Computed values

When Zr2TiO3 [P-6] is calculated with DFT (r2SCAN), the atomic volume is 12.0 Å³ per atom.

When Hf(SO4)(SeO3) [Pmn21] is calculated with DFT (r2SCAN), the atomic volume is 15.4 Å³ per atom.

We ran RPBE on c-BN ((001) biaxial strain, ε = +2%) and found that its atomic volume is 6.2 Å³ per atom. Experiment gives unstrained BN (F-43m) a volume of 5.91 Å³/atom (diffraction).

We ran DFT (LDA) on AlB2-type VB2 and found that its atomic volume is 7.5 Å³ per atom. Experimentally, it has a volume of 7.82 Å³/atom (diffraction).